- uranium oxytelluride (UOTe) in P4/nmm, tetragonal: DFT-r2SCAN energy above the ground-state hull 0.0 meV per atom, cohesive energy 5.93 eV per atom, total DOS at the Fermi energy 0.23 per eV per atom, band-structure Sommerfeld coefficient γ_band 1.62 mJ/(mol K²), density 10.19 g/cm^3, heat of formation with spin-orbit effects included -2.410 eV per atom; vs experimental value: Sommerfeld coefficient = 6 mJ/(mol K²) (roughly, at a low temperature, from the heat capacity, on a single crystal), density = 10.55 g/cm³ (tetragonal)
- ThSbTe in P4/nmm: r2SCAN+rVV10 energy above the ground-state hull 0.0 meV per atom, cohesive energy 5.11 eV per atom, total DOS at the Fermi energy 0.41 per eV per atom, band-structure Sommerfeld coefficient γ_band 2.91 mJ/(mol K²), density 8.94 g/cm^3, heat of formation with spin-orbit effects included -1.224 eV per atom
- 6H-CrBaO3: r2SCAN+U energy above the ground-state hull 65 meV per atom, total DOS at the Fermi energy 0.20 per eV per atom, band-structure Sommerfeld coefficient γ_band 2.30 mJ/(mol K²), density 6.27 g/cm^3
- Pt2Fe3 in Fdd2, orthorhombic: DFT-r2SCAN energy above the ground-state hull 108 meV per atom, cohesive energy 5.25 eV per atom, total DOS at the Fermi energy 0.46 per eV per atom, band-structure Sommerfeld coefficient γ_band 5.45 mJ/(mol K²), density 13.44 g/cm^3, heat of formation with spin-orbit effects included -0.168 eV per atom
- Rh2GeP in Pmc2_1, orthorhombic: DFT-r2SCAN energy above the ground-state hull 28 meV per atom, cohesive energy 5.22 eV per atom, total DOS at the Fermi energy 0.15 per eV per atom, band-structure Sommerfeld coefficient γ_band 1.48 mJ/(mol K²), density 8.84 g/cm^3
- In2Ag5Cl12 in C2/m, monoclinic: r2SCAN+rVV10 energy above the ground-state hull 29 meV per atom, cohesive energy 2.91 eV per atom, total DOS at the Fermi energy 0.09 per eV per atom, band-structure Sommerfeld coefficient γ_band 3.8 mJ/(mol K²), density 4.41 g/cm^3
- Al3GaPd4 in R-3m, rhombohedral: DFT-r2SCAN energy above the ground-state hull 51 meV per atom, cohesive energy 4.56 eV per atom, total DOS at the Fermi energy 0.30 per eV per atom, band-structure Sommerfeld coefficient γ_band 5.60 mJ/(mol K²), density 8.39 g/cm^3
- GaZnCuIr in I-4m2, tetragonal: DFT-r2SCAN energy above the ground-state hull 52 meV per atom, cohesive energy 4.10 eV per atom, total DOS at the Fermi energy 0.28 per eV per atom, band-structure Sommerfeld coefficient γ_band 2.64 mJ/(mol K²), density 12.22 g/cm^3, heat of formation with spin-orbit effects included -0.255 eV per atom
- Au2Sr3Ge2 in C2/m, monoclinic: DFT-r2SCAN energy above the ground-state hull 30 meV per atom, cohesive energy 3.59 eV per atom, total DOS at the Fermi energy 0.43 per eV per atom, band-structure Sommerfeld coefficient γ_band 7.07 mJ/(mol K²), density 6.82 g/cm^3, heat of formation with spin-orbit effects included -0.740 eV per atom
- La2RhTl8 in P4/mmm: DFT-r2SCAN energy above the ground-state hull 0.0 meV per atom, cohesive energy 3.07 eV per atom, total DOS at the Fermi energy 0.44 per eV per atom, band-structure Sommerfeld coefficient γ_band 11.3 mJ/(mol K²), density 11.28 g/cm^3, heat of formation with spin-orbit effects included -0.382 eV per atom
- Sn2In2Mg in P4/mbm, tetragonal: DFT-r2SCAN energy above the ground-state hull 152 meV per atom, cohesive energy 2.53 eV per atom, total DOS at the Fermi energy 0.43 per eV per atom, band-structure Sommerfeld coefficient γ_band 5.05 mJ/(mol K²), density 6.03 g/cm^3, heat of formation with spin-orbit effects included 0.075 eV per atom
- Al2Zn2Y in I4/mmm, tetragonal: DFT-r2SCAN energy above the ground-state hull 0.0 meV per atom, cohesive energy 3.32 eV per atom, total DOS at the Fermi energy 0.26 per eV per atom, band-structure Sommerfeld coefficient γ_band 3.05 mJ/(mol K²), density 5.01 g/cm^3
- Co8MgY3 in R3m, rhombohedral: DFT-r2SCAN energy above the ground-state hull 50 meV per atom, cohesive energy 4.40 eV per atom, total DOS at the Fermi energy 0.89 per eV per atom, band-structure Sommerfeld coefficient γ_band 25.1 mJ/(mol K²), density 7.03 g/cm^3
- RhCoSi in Cmcm, orthorhombic: DFT-r2SCAN energy above the ground-state hull 35 meV per atom, cohesive energy 5.49 eV per atom, total DOS at the Fermi energy 0.55 per eV per atom, band-structure Sommerfeld coefficient γ_band 3.87 mJ/(mol K²), density 8.66 g/cm^3
- PdNi8S8 in Fm-3m, cubic: DFT-r2SCAN energy above the ground-state hull 23 meV per atom, cohesive energy 4.27 eV per atom, total DOS at the Fermi energy 0.90 per eV per atom, band-structure Sommerfeld coefficient γ_band 36.0 mJ/(mol K²), density 5.34 g/cm^3
- Al4Ga5Zn in I4, tetragonal: DFT-r2SCAN energy above the ground-state hull 141 meV per atom, cohesive energy 2.86 eV per atom, total DOS at the Fermi energy 0.37 per eV per atom, band-structure Sommerfeld coefficient γ_band 8.6 mJ/(mol K²), density 4.83 g/cm^3
- Ru6Ta5Ge in Immm, orthorhombic: DFT-r2SCAN energy above the ground-state hull 24 meV per atom, cohesive energy 7.20 eV per atom, total DOS at the Fermi energy 0.78 per eV per atom, band-structure Sommerfeld coefficient γ_band 22.1 mJ/(mol K²), density 14.3 g/cm^3, heat of formation with spin-orbit effects included -0.419 eV per atom
- CaRhPtGa2 in I-4m2: DFT-r2SCAN energy above the ground-state hull 31 meV per atom, cohesive energy 4.63 eV per atom, total DOS at the Fermi energy 0.37 per eV per atom, band-structure Sommerfeld coefficient γ_band 4.40 mJ/(mol K²), density 8.69 g/cm^3, heat of formation with spin-orbit effects included -0.842 eV per atom
- LaMn2B6 in Immm: DFT-r2SCAN energy above the ground-state hull 30 meV per atom, cohesive energy 5.81 eV per atom, total DOS at the Fermi energy 0.25 per eV per atom, band-structure Sommerfeld coefficient γ_band 5.22 mJ/(mol K²), density 5.99 g/cm^3
- BiSn2Zn in R3m, rhombohedral: r2SCAN+rVV10 energy above the ground-state hull 144 meV per atom, cohesive energy 2.65 eV per atom, total DOS at the Fermi energy 0.37 per eV per atom, band-structure Sommerfeld coefficient γ_band 3.52 mJ/(mol K²), density 7.98 g/cm^3, heat of formation with spin-orbit effects included 0.143 eV per atom
- NH4Te2·NH3 in P1, triclinic: r2SCAN+rVV10 energy above the ground-state hull 10 meV per atom, cohesive energy 3.09 eV per atom, total DOS at the Fermi energy 0.11 per eV per atom, band-structure Sommerfeld coefficient γ_band 3.0 mJ/(mol K²), density 3.25 g/cm^3, heat of formation with spin-orbit effects included -0.279 eV per atom
- Au3LaBa in Cmcm, orthorhombic: DFT-r2SCAN energy above the ground-state hull 1 meV per atom, cohesive energy 4.10 eV per atom, total DOS at the Fermi energy 0.52 per eV per atom, band-structure Sommerfeld coefficient γ_band 6.15 mJ/(mol K²), density 10.16 g/cm^3, heat of formation with spin-orbit effects included -0.854 eV per atom
- ZnPt6Mg in P4/mmm, tetragonal: DFT-r2SCAN energy above the ground-state hull 0.0 meV per atom, cohesive energy 5.16 eV per atom, total DOS at the Fermi energy 0.93 per eV per atom, band-structure Sommerfeld coefficient γ_band 17.60 mJ/(mol K²), density 17.48 g/cm^3, heat of formation with spin-orbit effects included -0.467 eV per atom
- GaRh3Y4 in Pmm2, orthorhombic: DFT-r2SCAN energy above the ground-state hull 48 meV per atom, cohesive energy 5.25 eV per atom, total DOS at the Fermi energy 0.66 per eV per atom, band-structure Sommerfeld coefficient γ_band 12.48 mJ/(mol K²), density 7.00 g/cm^3